Ac2Pu2O7 (Fd-3m) by r2SCAN+U → width of the fully spin-polarized energy window below the VBM 1.51 eV, fully spin-polarised energy range at the bottom of the conduction band 1.16 eV
BaAu4In2 (I4/mmm) by r2SCAN → volume-normalised absorption cross-section of a small spherical particle in water over 400–700 nm 18 μm²/μm³, volume-normalised absorption cross-section of a small spherical particle in water over 700–1350 nm 3.7 μm²/μm³
orthorhombic ZnY2BaO5 (Pnma) by r2SCAN → elastic compliance S11 at 0 K 5.29 1/TPa, elastic compliance S22 at 0 K 3.76 1/TPa, elastic compliance S33 at 0 K 6.06 1/TPa, elastic compliance S12 at 0 K -0.72 1/TPa, elastic compliance S13 at 0 K -2.23 1/TPa, elastic compliance S23 at 0 K -0.88 1/TPa
BaZn(SO4)2 (P-3) by r2SCAN → E_f -2.00 eV per atom
tetragonal AlPrGe (I41md) by r2SCAN → volume 22.7 Å3/atom; vs experiment: volume = 22.07 Å³/atom (diffraction)
Ba7SrTi8O24 (I4mm), neutral Sr vacancy, Sr-rich by r2SCAN → ΔEf without atomic relaxation 10.59 eV, change in net magnetic moment 1.9 μB
monoclinic SrBa5S6 (C2/m), p-type carriers by r2SCAN + SOC → Seebeck coefficient (1e+18 cm⁻³ doping, 600 K) 741 μV K⁻¹, Seebeck coefficient (1e+19 cm⁻³ doping, 600 K) 543 μV K⁻¹, Seebeck coefficient (1e+20 cm⁻³ doping, 600 K) 349 μV K⁻¹, Seebeck coefficient (1e+21 cm⁻³ doping, 600 K) 172 μV K⁻¹
cubic Np2N3 (Ia-3) by r2SCAN → net spin moment 1.00 μB per atom
tetragonal Al2InAgAs2S2 (P-4m2) by r2SCAN+rVV10 → bulk modulus 70 GPa
CoP (Pnma), (011) surface by r2SCAN → ΔE_ads of undissociated NH3 at the r²SCAN level -0.59 eV
(20-1)-oriented monoclinic GeSe2F5 surface (C2/m), terminated by F over F and Se by r2SCAN+rVV10 → WF 7.39 eV
palmierite-type barium orthovanadate by r2SCAN → lowest optical phonon frequency at Γ (imaginary shown as negative) 40.89 cm⁻¹, average electronic part of the relative permittivity 3.680, directionally averaged long-wavelength refractive index 1.918, ne − no 0.011
monoclinic Ti2La2SiO9 (C2/m), Mg on the La site, 4i position, fractional coordinates 0.11, 0, 0.69 by r2SCAN with HSE06 band edges (remark: further charges may be stable) → full width at half maximum of the emission band at room temperature for electron capture at charge 0 0.74 eV
defect chalcopyrite mercury gallium telluride (I-4) by r2SCAN + SOC (remark: The undoped crystal's own electrons and holes change the coefficient by 10 μV/K or more up to 10¹⁸ per cm³ at 900 K, and the second set's often at heavier doping and lower temperature too. Those values hang on the gap, and on giving electrons and holes the same relaxation time. r2SCAN usually makes a gap too narrow. HSE06 gives these bands a gap of 1.25 eV) → relaxation-time-normalized electrical conductivity of the undoped crystal parallel to the a axis at 600 K 0.00063 ×10¹⁸ per Ω m s, relaxation-time-normalized electrical conductivity of the undoped crystal parallel to the a axis at 900 K 0.025 ×10¹⁸ per Ω m s, σc/τ (undoped, 600 K) 0.00049 ×10¹⁸ per Ω m s, σc/τ (undoped, 900 K) 0.020 ×10¹⁸ per Ω m s
tetragonal BeRb3Cl5 (I4/mcm) by r2SCAN+rVV10 → electron effective mass 0.41 m_0
Sc2Ni (Fd-3m), (110) surface, no spin by r2SCAN+rVV10 → surface energy γ 1.74 J m⁻²
orthorhombic tellurium(IV) fluoride (TeF4) (P212121) by r2SCAN+rVV10 → first-neighbor distance r(Te–F) 1.87 Å
film of Ca2PI(10-14) on cubic CdS(110) by r2SCAN+rVV10 with HSE06 band edges → valence band lineup (Ca2PI measured from CdS) 0.678 eV, conduction band lineup (Ca2PI measured from CdS) 0.893 eV
Fe2MnSi (Fm-3m) by r2SCAN → Drude plasma frequency 3.09 eV, Fermi velocity vF (rms) 2.53 ×10⁵ m/s, ρ0λ product 14.3 ×10⁻¹⁶ Ω m²
BaBiLiSSe2 (Cmcm) by r2SCAN → harmonic mean of the directional hole effective masses 0.382 m_0
elemental silicon (Si), substitutional Ge dopant adjacent to Cr at an interstitial site by HSE06 → pairing energy (EF at the VBM, > 0 is attractive) -0.01 eV, pairing energy (EF at midgap, > 0 is attractive) -0.01 eV, pairing energy (EF at the CBM, > 0 is attractive) -0.01 eV, pairing energy (neutral defects, > 0 is attractive) -0.02 eV
AuAg2Sn (I-4m2), Pt substituting for Ag (site 1 of 2), 1 in 16 by HISS → density of states within about 0.4 eV of the Fermi energy 0.186 states/eV per atom
tetragonal Al4AgPd3La2 (P-4m2) by r2SCAN → width of the energy range where the principal components of Re ε differ in sign 0.00 eV, average interband ε₂ between 800 and 2500 nm 37
V3Cr3Si2 (R32) by r2SCAN → elastic tensor component C11 437 GPa, elastic tensor component C12 137 GPa, elastic tensor component C13 145 GPa, elastic tensor component C33 426 GPa, elastic tensor component C44 159 GPa, elastic tensor component C14 14.4 GPa